Simulation summary

Compound; Space group; Case; Method; Remark; Result; experiment
As2CrO7Zn; #14; -; r2SCAN+U; -; energy of formation -1.6 eV/atom; -
La5NiZn4; #123; -; DFT (r2SCAN); -; "interband ε2 (3 eV) 8.9; interband ε2 (5 eV) 6.7"; -
La8AsTe4S3; R-3m; -; r2SCAN+rVV10; -; "electrons per atom (filled shells, La 5d) 2.1; electrons per atom (filled shells, La 4f) 0.2; band centre from the Fermi level (filled shells, La 4f) -2.27 eV; electrons per atom (filled shells, As 4s) 1.4; band centre from the Fermi level (filled shells, As 4s) -10.67 eV; electrons per atom (filled shells, As 4p) 3.7"; -
Ag2Si4Y3; #12; -; DFT (r2SCAN); -; density of states within about 0.4 eV of the Fermi level 0.345 states/eV per atom; -
MoNd2O12Te3; #62; -; r2SCAN+rVV10; 4f levels left out; "energy above hull 0.0 meV/atom; density 6.01 g/cm³; formation energy with spin-orbit coupling -2.199 eV/atom"; -
Au3Ba2Ga4Mg; #115; -; DFT (r2SCAN); -; "mean Bader basin volume (Ba) 26.1 Å³; mean Bader basin volume (Mg) 8.2 Å³; mean Bader basin volume (Au) 28.9 Å³; mean Bader basin volume (Ga) 21.4 Å³"; -
MgMnSb; P4/nmm; -; DFT (r2SCAN); -; volume 21 Å³/atom; -
HfZrO4 (HZO); #7; W replacing Hf paired with La replacing Hf (W_Hf–La_Hf), an ordered alloy; PBE0; some electrons of La_Hf–W_Hf(-4) may be the host's own; transition level above valence band (-2/-4) 5.42 eV; -
Au4HfMn; #12; +4.5% shear strain between [010] and [100]; PET-OMat-S (machine-learned potential); -; lowest optical phonon at the zone centre (negative if imaginary) 63.29 cm⁻¹; -
Zr4ZnGeC2; P-6m2; -; DFT (r2SCAN); -; volume 17 Å³/atom; -
CaPdP2O7; Imma; Ho on Ca's site, in the growth that favours it most; r2SCAN with HSE06 band edges; -; "formation energy with Fermi level at valence band top (charge +1) 0.17 eV; formation energy with Fermi level at valence band top (charge 0) 2.25 eV"; -
CaS3Sn; #148; at 300 K; DFT (r2SCAN); -; "cubic forces at classical thermal displacements percent of harmonic 18; four phonon percent of heat carrying phonons scattering 4; tunnelling percent of conductivity 6"; -
Cl6InSbTl2; #146; -; r2SCAN+rVV10; -; volume 30 Å³/atom; -
InI (indium(I) iodide); #63; -; rev-vdW-DF2; -; "lattice constant a 4.790 Å; lattice constant b 12.781 Å; lattice constant c 4.833 Å"; a = 4.763, b = 12.781, c = 4.909 Å (diffraction, on the paper's own axes)
CuIr7; #225; -; DFT (LDA); -; density of states within about 0.4 eV of the Fermi level 1.221 states/eV per atom; -
Ni2Ge (dinickel germanide); #62; neutral Ge vacancy (V_Ge), Ge-rich; DFT (r2SCAN); -; "unrelaxed formation energy 1.99 eV; change of net moment 0.0 μB"; -
C4Fe3Mn; #25; -; DFT (LDA); -; density of states within about 0.2 eV of the Fermi level 0.556 states/eV per atom; -
CoPdSb6; #12; -; r2SCAN+rVV10; -; "electrons per atom (filled shells, Co 3d) 8.0; band centre from the Fermi level (filled shells, Co 3d) -2.20 eV; electrons per atom (filled shells, Pd 4d) 9.2; band centre from the Fermi level (filled shells, Pd 4d) -4.40 eV; electrons per atom (filled shells, Sb 5s) 1.7; band centre from the Fermi level (filled shells, Sb 5s) -9.77 eV"; -
AlIrO8V2; #12; -; r2SCAN+U; -; volume 12 Å³/atom; -
Cl4I2Na2Te; #87; -; DFT (r2SCAN); -; energy of formation -1.1 eV/atom; -
c-silicon; -; interstitial Na paired with substitutional In (Na_i–In_Si); hybrid DFT (HSE06); -; binding energy (positive if they attract) (In_Si(-1) + Na_i(+1) → In_Si–Na_i(0)) 0.67 eV; -
TiNiGe; P-6m2; on the lattice of TiIrGe; AM05; doubtful; net moment 0.0 μB/atom; -
Ti3Ga4; Immm; -1% uniaxial strain along [100]; DFT (r2SCAN); -; "longest distance from Ga to its first shell of neighbours 3.040 Å; mean transverse strain 0.278 %"; -
Cu2GaGeLa; #129; -; DFT (r2SCAN); -; bulk modulus 100 GPa; -
Al5As4InP2; #156; at 4 GPa; hybrid DFT (HSE06); -; "lattice constant a 3.944 Å; lattice constant c 19.46 Å; density 3.873 g/cm³; mean distance to the nearest neighbour 2.396 Å; shortest distance from As to its first shell of neighbours 2.415 Å; longest distance from As to its first shell of neighbours 2.590 Å"; -
NaRbS; #129; -; r2SCAN+rVV10; -; "electrons per atom (filled shells, Rb 4p) 6.0; band centre from the valence band top (filled shells, Rb 4p) -10.64 eV; electrons per atom (filled shells, S 3p) 5.4; band centre from the valence band top (filled shells, S 3p) -0.59 eV"; -
Ge3Te4(1 0 0) surface; #12; -; DFT (r2SCAN); -; work function 4.8 eV; -
PdSn3Sr; #107; -; r2SCAN+rVV10+SOC; -; density of states within about 0.2 eV of the Fermi level 0.310 states/eV per atom; -
InPd2Y; #225; -; DFT (r2SCAN); -; highest phonon energy 23 meV; -
orthorhombic perovskite lanthanum yttrium oxide; -; -2.4% biaxial strain in the (001) plane; DFT (r2SCAN); -; "longest distance from Y to its first shell of neighbours 2.247 Å; strain normal to the (001) plane 2.084 %"; -
Co3Cs4F10; #2; -; r2SCAN+U; -; "rms displacement along one axis at 298 K (Cs) 0.137 Å; rms displacement along one axis at 298 K (Co) 0.103 Å; rms displacement along one axis at 298 K (F) 0.141 Å"; -
Fe2MoP12; #60; 57Fe Mössbauer spectrum; DFT (r2SCAN); -; "isomer shift against α-iron (Fe) -0.02 mm/s; quadrupole splitting (Fe) 0.48 mm/s; field gradient Vzz (Fe) 2.87 ×10²¹ V/m²; field gradient's asymmetry (Fe) 0.13"; -